Q: What does rVV10 give for Br₆VZr (space group P-31m, trigonal)?
A: The energy of formation is -1.48 eV/atom.

Task: estimate the r2SCAN+rVV10 result for Br₂Fe₂S (space group Cm, monoclinic).
Answer: largest atomic moment 3.33 μB, magnetisation 0.00 T and lead of parallel spins over the best other order -114.3 meV per magnetic atom

Task: estimate the r2SCAN+rVV10 with HSE06 band edges result for the GaP (110) [F-43m]/LaAlO₃ (110) [Pm-3m] heterointerface.
Answer: valence offset (film less substrate) 3.40 eV and conduction offset (film less substrate) 0.75 eV

Task: estimate the r2SCAN result for Au₅GaPd₂ (space group Pbam, orthorhombic).
Answer: electrons per atom (filled shells, Pd 4d) 9.4, band centre from the Fermi level (filled shells, Pd 4d) -2.73 eV, electrons per atom (filled shells, Au 5d) 9.7, band centre from the Fermi level (filled shells, Au 5d) -4.36 eV, electrons per atom (filled shells, Ga 4s) 1.3 and band centre from the Fermi level (filled shells, Ga 4s) -6.82 eV

Q: What does HSE06+SOC give for AlAs₁₋ₓPₓ (x = 0.0625)/InₓAl₁₋ₓP (x = 0.625) on GaAs(110)?
A: The electron barrier from the first layer into the second is 0.074 eV, the hole barrier from the first layer into the second is 0.018 eV, the theoretical first layer's gap is 1.986 eV and the theoretical second layer's gap is 2.078 eV.

Q: What does r2SCAN give for Rh₅RuTa₄ (space group P-1, triclinic)?
A: The field gradient Vzz (Ru) is 3.61 ×10²¹ V/m², the field gradient's asymmetry (Ru) is 0.88, the quadrupole coupling size (Ru) is 40.2 MHz and the highest NQR line (Ru) is 10.8 MHz.

Task: estimate the r2SCAN result for AtK₄O₅ (space group I4, tetragonal).
Answer: electron mass (in the ab plane) 4.0 m_e and electron mass (along c) 24 m_e

Task: estimate the r2SCAN+rVV10 result for S₅TaTi₂ (space group P6₃/mmc, hexagonal).
Answer: volume 18.7 Å³/atom

Task: estimate the r2SCAN+rVV10 result for GaInTe₄Zn (space group I-4, tetragonal) (evaluated at temperature T = 300 K).
Answer: lattice thermal conductivity (a) 4.0 W/(m K), lattice thermal conductivity (b) 4.0 W/(m K) and lattice thermal conductivity (c) 4.6 W/(m K)

Q: What does HSE06 give for LiNbO3-type FeGaO₃ (space group R3c, rhombohedral)?
A: The theoretical least direct gap is 3.84 eV, the density is 5.85 g/cm³ and the energy above competing phases is 36 meV/atom.
Experimentally, FeGaO3 (phase not stated) has a density of 5.53 g/cm³ (Ga(2-x)Fe(x)O3 with x about 1, orthorhombic). Experimentally, FeGaO3 (rhombohedral, R3c) has a band gap of 2.26 eV (film, nanostructure, UV-vis absorption).

Task: estimate the SCAN result for ordered Cd₀.₅Hg₀.₅SnSe (space group Pccm, orthorhombic) (superlattice with 1/1 periodicity).
Answer: reflectance at 589 nm 54.14 %, extinction coefficient at 589 nm 3.156, refractive index at 193 nm 0.767 and extinction coefficient at 193 nm 1.618

Task: estimate the r2SCAN result for La2MgO2Se2 (space group P-4m2).
Answer: highest phonon frequency 544 cm-1, highest longitudinal phonon frequency at gamma 544 cm-1, mean phonon frequency 215 cm-1, Debye temperature of the mean phonon frequency 413 K, widest phonon gap 19 cm-1 and zero point energy 40.1 meV/atom

Q: What does HSE06+SOC give for Ge₃SSe₂ (space group C2/m, monoclinic)?
A: The undoped conductivity over relaxation time (best conducting, 300 K) is 0.042 ×10¹⁸ per Ω m s, the undoped conductivity over relaxation time (best conducting, 600 K) is 0.74 ×10¹⁸ per Ω m s, the undoped conductivity over relaxation time (best conducting, 900 K) is 2.6 ×10¹⁸ per Ω m s, the undoped conductivity over relaxation time (second, 300 K) is 0.040 ×10¹⁸ per Ω m s, the undoped conductivity over relaxation time (second, 600 K) is 0.74 ×10¹⁸ per Ω m s and the undoped conductivity over relaxation time (second, 900 K) is 2.6 ×10¹⁸ per Ω m s.

Q: What does r2SCAN give for CuO₆V₂ (space group P-1, triclinic)?
A: The site moments (Cu) is 0.65 μB.
Measurements on it find an ordered moment of 0.7 μB (triclinic, for Cu, 0 K, powder neutron diffraction with NMR extrapolation).

Q: What does r2SCAN+rVV10 give for ClHIPa (space group R3m, rhombohedral)?
A: The layer thickness between outermost nuclei is 4.11 Å, the layer strain when freed is 0.0 %, the layer spacing in the crystal is 7.30 Å and the shortest contact between layers is 3.91 Å.

Q: What does r2SCAN on a learned potential's paths give for Pb migration by the interstitial mechanism in Pb4ZrTi3O12 (space group I4mm) (charge: 2, path: the easiest that leads in all three directions)?
A: The migration barrier in all three directions is 0.75 eV.

Task: estimate the r2SCAN+rVV10 result for C₁₁H₉N₅O₈ (space group Cc, monoclinic).
Answer: mean Bader basin volume (C) 8.7 Å³, mean Bader basin volume (H) 4.0 Å³, mean Bader basin volume (O) 15.6 Å³ and mean Bader basin volume (N) 9.9 Å³

Task: estimate the HSE06 result for interfacial H interstitial, WSi₂(110) on Si(001) (impurity sheet density 1.12×10¹⁴ cm⁻²) (remark: an idealized interface; the same calculation in r2SCAN failed its lab check).
Answer: segregation energy (from the interior of Si) -2.11 eV, segregation energy (from the interior of WSi2) -1.63 eV, partition energy (inside WSi2 less inside Si) -0.48 eV and shift of the electron barrier (doped less clean) -0.06 eV

Task: estimate the AM05 result for B4P2AsSb (space group Pmm2).
Answer: hole mass (harmonic mean over directions) 0.263 m_e

Q: What does HSE06 give for a substitutionally disordered alloy of SnₓPt₁₋ₓO₂ (x = 0.25) (space group P4₂/mnm, tetragonal) (remark: The cell didn't keep the structure that is given, since the atoms of one kind of site moved 0.23 Å together, so its values are those of a distorted form)?
A: The theoretical band gap is 2.03 eV.

Task: estimate the r2SCAN result for AgNa₅S₃ (space group C2/c, monoclinic).
Answer: distance to the next valence band 0.00 eV

Q: What does r2SCAN give for CuPt-type In₀.₅Ga₀.₅P?
A: The nearest neighbours (Ga–P) is 2.35 Å and the nearest neighbours (In–P) is 2.50 Å.

Q: What does r2SCAN+U give for CNa₃NiO₇P (space group P2₁/m, monoclinic)?
A: The mean Bader basin volume (Na) is 8.3 Å³, the mean Bader basin volume (Ni) is 9.4 Å³, the mean Bader basin volume (C) is 3.5 Å³, the mean Bader basin volume (P) is 2.8 Å³ and the mean Bader basin volume (O) is 15.3 Å³.

Task: estimate the r2SCAN result for Rb2Bi(ClO4)5 (space group P-1).
Answer: elastic constant (C44) 8.7 GPa, elastic constant (C55) 7.6 GPa, elastic constant (C66) 7.4 GPa, elastic constant (C14) -0.3 GPa, elastic constant (C15) 1.7 GPa and elastic constant (C16) 0.5 GPa